HSEsol run on C8 Si5 Ta3 in Pm, no. 6 finished: density of states within about 0.4 eV of the Fermi level = 0.238 states/eV per atom
r²SCAN + SOC run on kesterite copper zinc tin selenide (remark: The undoped crystal's own electrons and holes change the coefficient by 10 μV/K or more up to 10¹⁹ per cm³ at 300 K, up to 10²⁰ at 600 K and up to 10²⁰ at 900 K, and the second set's often at heavier doping and lower temperature too. Those values, of which some even have their sign reversed, hang on the gap, and on giving electrons and holes the same relaxation time. r2SCAN usually makes a gap too narrow. HSE06 gives these bands a gap of 0.75 eV) finished: undoped carriers of each sign (300 K) = 4.8e+17 per cm³, undoped carriers of each sign (600 K) = 3.7e+18 per cm³, undoped carriers of each sign (900 K) = 1.5e+19 per cm³
r²SCAN+U run on CaNiSi2O6 clinopyroxene, (110) surface plane, top layer O, then Ni, from the bulk band edges finished: surface ionization energy = 7.42 eV
DFT-r2SCAN run on O6 Rh1 Ru1 Sn1 in P4_2nm, no. 102 finished: states at the Fermi level per eV per atom of its element (Rh 4d) = 0.68, states at the Fermi level per eV per atom of its element (Sn 5s) = 0.006, states at the Fermi level per eV per atom of its element (Sn 5p) = 0.021, states at the Fermi level per eV per atom of its element (Ru 4d) = 0.62, states at the Fermi level per eV per atom of its element (O 2p) = 0.15
r²SCAN+rVV10 with HSE06 band edges run on HgCd2Se3 in Cc, interstitial Se finished: zero phonon line (electron capture at charge +1) = 0.53 eV, relaxation energy (electron capture at charge +1) = 0.43 eV
DFT-r2SCAN run on Cd2 In1 K1 Se2 Te2 in Fmm2, no. 42 finished: hole mass (harmonic mean over directions) = 0.438 m_e, highest zone-centre vibration of the computed cell = 222.6 cm⁻¹
r²SCAN+rVV10 run on monoclinic lutetium pyrosilicate (110) on top of hexagonal tungsten disulfide (0001) finished: work of separation = 0.33 J/m², shortest distance across = 2.84 Å, interface dipole = 0.24 eV
DFT-r2SCAN run on rhombohedral yttrium oxide fluoride finished: Frohlich mass (hole) = 4.0 m_e, Frohlich mass (electron) = 1.9 m_e
r²SCAN + SOC run on Co8 Mg1 Sc3 in R3m, no. 160 finished: magnetic anisotropy constant = 0.097 MJ/m³, magnetic anisotropy energy = 0.012 meV per magnetic atom, magnetic anisotropy field = 0.34 T, magnetic hardness parameter = 0.49, bound on the energy product = 102 kJ/m³, spin magnetisation = 0.72 T
r²SCAN+rVV10 run on K1 Li1 Se3 Ti1 in C2/c, no. 15 finished: electron mass (at 10° from [10−1]) = 1.2 m_e, electron mass (at 12° from [101]) = 1.6 m_e, electron mass (along b) = 19 m_e
SOGGA11 run on As4 In6 N1 P1 in Pm, no. 6, neutral vacant arsenic site (VAs) (site 2 of 4), 24-atom supercell finished: theoretical gap between filled and empty levels = 0.000 eV
DFT-r2SCAN run on Au1 La2 Si1 in Amm2, no. 38 finished: elastic constant (C44) = 19.8 GPa, elastic constant (C55) = 28.1 GPa, elastic constant (C66) = 46.7 GPa
DFT-r2SCAN run on Au1 Sn1 in P2_1/m, no. 11 finished: field gradient Vzz (Sn) = -5.66 ×10²¹ V/m², field gradient's asymmetry (Sn) = 0.60
DFT-r2SCAN run on Ir1 Li3 O6 Rh2 in C2/m, no. 12 finished: energy above hull = 53 meV/atom, cohesive energy = 4.66 eV/atom, density = 7.47 g/cm³, formation energy with spin-orbit coupling = -1.353 eV/atom
DFT-PBEsol run on GaNbO4 (gallium orthoniobate) in C2/m, no. 12, +3% (001) biaxial strain finished: volume = 13.0 Å³ per atom; vs experiment: unstrained GaNbO4 (C2): volume 12.59 Å³/atom (diffraction)
HSE06 + SOC run on Ba1 Ga1 O5 Sb1 in C2/c, no. 15, conduction electrons finished: Seebeck coefficient at 300 K (doping 1e+18 per cm³) = -354 μV/K, Seebeck coefficient at 300 K (doping 1e+19 per cm³) = -169 μV/K, Seebeck coefficient at 300 K (doping 1e+20 per cm³) = -48 μV/K
DFT-HSE06 run on Ba3 O9 W2 Zn1 in C2, no. 5 finished: sizes of the largest moments within atomic spheres (W) = 0.36 μB
DFT-r2SCAN run on Ba3 O7 Ti2 in Fmm2, no. 42 finished: lattice thermal conductivity along a at 300 K by the Boltzmann equation in r2SCAN = 5.05 W/(m K), lattice thermal conductivity along b at 300 K by the Boltzmann equation in r2SCAN = 2.81 W/(m K), lattice thermal conductivity along c at 300 K by the Boltzmann equation in r2SCAN = 4.41 W/(m K), free path beyond which half of the heat is carried at 300 K by the Boltzmann equation in r2SCAN = 41.8 nm, mean lattice thermal conductivity with one isotope of each element at 300 K by the Boltzmann equation in r2SCAN = 4.10 W/(m K), share of the heat-carrying phonons' scattering that is by four-phonon collisions at 300 K by the Boltzmann equation in r2SCAN = 7.0 %
r²SCAN+rVV10 run on AlP3N3Cl9 in Pmn21 finished: electrons per atom (filled shells, Al 3p) = 0.8, band centre from the valence band top (filled shells, Al 3p) = -2.44 eV, electrons per atom (filled shells, P 3p) = 1.5, band centre from the valence band top (filled shells, P 3p) = -6.01 eV, electrons per atom (filled shells, N 2p) = 4.3, band centre from the valence band top (filled shells, N 2p) = -3.32 eV
DFT-r2SCAN run on Pt2 Si2 Sm1 in P4/nmm, no. 129 (remark: 4f levels left out) finished: theoretical band gap = 0.00 eV; vs experiment: band gap 0 eV (a metal, no gap)
G0W0 with spin-orbit coupling run on CaLu2ZrTe6 in Fdd2 finished: theoretical band gap = 0.86 eV
r²SCAN+rVV10 run on As2 Ba5 O2 in Ima2, no. 46 finished: nearest neighbours (Ba–O) = 2.50 Å, nearest neighbours (Ba–As) = 3.24 Å
r²SCAN+D3(BJ) run on Hf2TaS5Te in P3m1 finished: density of states within about 0.4 eV of the Fermi level = 0.324 states/eV per atom
r²SCAN shifted to the HSE06 gap run on LaTc3O12 in R3c finished: refractive index at 589 nm (across c) = 1.97, refractive index at 589 nm (along c) = 1.94